First-principles data

Q: What does r2SCAN give for LiGeVO5 (space group P21/m)?
A: The distance to the convex hull is 53 meV/atom, the cohesive energy E_c is 5.25 eV/atom and the density is 3.63 g cm⁻³.

Task: estimate the r2SCAN result for tin dissolved at low concentration in Zr2Ga3 (space group Fdd2, No. 43) (remark: it replaces Ga).
Answer: solution energy referenced to the solute chemical potential at saturation 0.41 eV and volume change 7.7 Å³ per solute atom

Q: What does r2SCAN give for ScPd9Al2 (space group P4/mmm)?
A: The atomic volume is 14.9 Å^3/atom.

Q: What does r²SCAN+rVV10 with HSE06 band edges give for Mg on Y's site in Y2Se3 (space group Fddd) (site 16g at 0.12 0.12 0.04) (remark: further charges may be stable)?
A: The 300 K emission peak width (FWHM) for capture of a CBM electron by the 0 charge state is 0.47 eV.

Q: What does r2SCAN give for AuO (space group C2/c, No. 15)?
A: The single-crystal elastic constant C46 is -6.2 GPa.

Task: estimate the r²SCAN+rVV10 result for Ba8GaN2 (space group C2/m, No. 12).
Answer: bulk modulus 5 GPa

Task: estimate the r²SCAN+rVV10 result for Pb6Bi2Po2S7 (space group R-3m, No. 166).
Answer: nearest-neighbour bond length d(Pb–S) 2.97 Å, nearest-neighbour bond length d(Bi–S) 3.01 Å and nearest-neighbour bond length d(Bi–Po) 3.09 Å

Q: What does r2SCAN give for Ti4ZnC3 (space group P6_3/mmc, No. 194)?
A: The calculated band-gap energy is 0.00 eV.

Task: estimate the r2SCAN result for V8GaC4 (space group C2/m, No. 12).
Answer: interband contribution to ε_2 at 3 eV 18 and interband contribution to ε_2 at 5 eV 11

Q: What does rVV10 give for an atomically thin sheet of Bi5SbS2Te7 (space group Cm, No. 8) (2-layer)?
A: The cleaving energy is 0.41 J/m2.

Q: What does r2SCAN give for CoPdGa2 (space group P4/mmm, No. 123)?
A: The unscreened plasma energy of the conduction electrons is 6.11 eV, the minimum unscreened plasma energy over polarizations is 5.46 eV, the lowest plasmon excitation energy is 18.07 eV, the α_s (opaque sample) is 44 %, the luminous transmittance of a 10 nm thick film is 36 % and the hyperbolic spectral bandwidth Δ(ħω) is 0.00 eV.

Task: estimate the r²SCAN+U result for K2CoPt2O6 (space group C2/m, No. 12).
Answer: avg. Bader vol. (K) 18.0 Å3, avg. Bader vol. (Co) 9.5 Å3, avg. Bader vol. (Pt) 13.3 Å3 and avg. Bader vol. (O) 12.8 Å3

Q: What does r2SCAN give for a dilute Mn solute in Cu3Al (space group Pmmn) (remark: it replaces Al; with a chemical potential of -0.69 eV for the replaced atom)?
A: The E_sol relative to the pure solute element is 0.08 eV.

Task: estimate the r²SCAN with spin–orbit coupling result for CoPd2 (space group C2/m, No. 12).
Answer: net spin magnetization 0.77 T

Q: What does r²SCAN+rVV10 with HSE06 band edges give for a Te_Hg center in Mg2HgTe3 (space group Cc, No. 9)?
A: The trap level E_t − E_v (2−/1−) is 1.53 eV and the trap depth E_c − E_t (2−/1−) is 0.54 eV.

Q: What does v2-sregTM give for silver fluoride (AgF) (space group I4/mmm, No. 139)?
A: The average DOS within approximately ±0.2 eV of the Fermi level is 0.292 states/eV per atom and the mean carrier speed at the Fermi energy is 2.259 10⁵ m/s.

Task: estimate the PBEsol result for AgAlB4 (space group Immm).
Answer: lowest optical phonon frequency at Γ (imaginary shown as negative) -52.19 cm⁻¹

Task: estimate the r²SCAN+rVV10 result for BaSc2Se4 (space group Pnma).
Answer: barium 5p occupation number per atom 6.0, occupied Ba 5p band centre relative to the VBM -12.56 eV, scandium 3d occupation number per atom 1.6, selenium 4p occupation number per atom 4.9 and occupied Se 4p band centre relative to the VBM -2.15 eV

Q: What does r2SCAN give for TaTcIrAl (space group P4/nmm, No. 129)?
A: The atomic volume is 14.9 Å^3/atom.

Q: What does r²SCAN+rVV10 give for LiUBr6 (space group C2/c, No. 15)?
A: The m_e* is 26.00 m_0.

Task: estimate the rVV10 result for GeSc2STe3 (space group R3m, No. 160) (+1% (0001) biaxial strain, out-of-plane dimension fixed).
Answer: lowest optical phonon frequency at Γ (imaginary shown as negative) 31.79 cm⁻¹

Task: estimate the r2SCAN result for Zr6MnAu (space group I4/mmm, No. 139).
Answer: μ_Mn 3.59 μ_B

Task: estimate the r2SCAN result for La3CF5 (space group C2/c).
Answer: dE_g/dP 1.8 meV/GPa, calculated band gap volume deformation potential -0.15 eV, calculated hydrostatic deformation potential of the lowest direct gap (dE/d ln V) -0.15 eV and hydrostatic bulk modulus 86.2 GPa

Task: estimate the r2SCAN result for Mn5Si3-type Zr5Si3 (0001) (space group P6_3/mcm, No. 193) (half a layer of Zr termination above Zr3Si3).
Answer: outward relaxation of surface Zr atoms relative to the slab center -0.06 Å

Task: estimate the r2SCAN result for Y2ScCu (space group Pnma, No. 62).
Answer: reflectance at 450 nm 51 %, reflectance at 550 nm 56 %, reflectance at 633 nm 55 % and reflectance at 650 nm 55 %

Task: estimate the HSE06 result for a neutral Ba-on-Y antisite in BaYMn4P4 (space group P4/mmm) (40-atom cell).
Answer: average DOS within approximately ±0.4 eV of the Fermi level 0.394 states/eV per atom, spin polarization near E_F -7.60 %, M_tot per cell 56.75 μ_B and largest local spin magnetic moment μ_spin 3.502 μ_B

Task: estimate the HSE06 result for MnAl2GeN4 (space group Pmn2_1, No. 31).
Answer: calculated band-gap energy 3.69 eV

Q: What does r2SCAN give for Ba2BiO4 (space group P1)?
A: The shear modulus is 39.9 GPa, the E-modulus is 104 GPa, the lateral contraction ratio ν is 0.31, the density is 7.02 g cm⁻³, the hydrostatic bulk modulus is 89.2 GPa and the elastic anisotropy index Aᵁ is 0.24.

Task: estimate the r2SCAN result for Ba8Au2Ge (space group Cm, No. 8).
Answer: d ln μ/d ln V of the magnetic moment μ 0.61 and hydrostatic bulk modulus 10.7 GPa

Q: What does PBEsol give for a (100)-oriented surface of cobalt phosphoselenide (CoPSe) (space group P2_1/c, No. 14) (5.5 Å thick)?
A: The work function Φ is 4.94 eV.

Task: estimate the r2SCAN result for NbVWMo (space group F-43m, No. 216).
Answer: calculated E_g^SOC 0.00 eV

Q: What does HSE06, with r²SCAN's spin-orbit correction give for Ge2SeS (space group Pmc21)?
A: The calculated band-gap energy (E_g) in the PV cell is 1.54 eV.
As measured, Ge2SeS (alloy, Pnma) has a band gap of 1.28 eV (optical absorption).